Calculated properties

Ca7PoBr12 (R-3) by r2SCAN+rVV10 → atomic volume 34.2 Å^3/atom
ScSbS3 (R3m) by vdW-DF-cx → atomic volume 22.2 Å^3/atom
VFeCoPt (Pmmm) by DFT (r2SCAN) → atomic volume 12.8 Å^3/atom
Ba2SiS4 (Pnma) by r2SCAN+rVV10 → atomic volume 25.9 Å^3/atom
CaZnSn (P6_3mc) by OFR2 → atomic volume 22.9 Å^3/atom; vs measured: volume = 23.86 Å³/atom (diffraction)
Ag2HgGeTe2Se2 (C2) by hybrid DFT (HSE06) → atomic volume 29.4 Å^3/atom
LaIrSi3 (I4mm) by DFT (r2SCAN) → atomic volume 18.1 Å^3/atom; vs measured: volume = 18.04 Å³/atom (diffraction)
CsAgPo (P4/nmm), +3% biaxial strain in the (001) plane by PBEsol+D3(BJ)-ATM+SOC → atomic volume 35.0 Å^3/atom
Rb2Co2NiS4 (Fmmm) by DFT-PBEsol → atomic volume 21.4 Å^3/atom
Ga2BN2As (Imm2) by DFT-PBEsol → atomic volume 12.1 Å^3/atom
K2MgAu4S4 (Ibam) by DFT (r2SCAN) → atomic volume 24.6 Å^3/atom
B82-Zr2Al by SCAN+rVV10 → atomic volume 20.4 Å^3/atom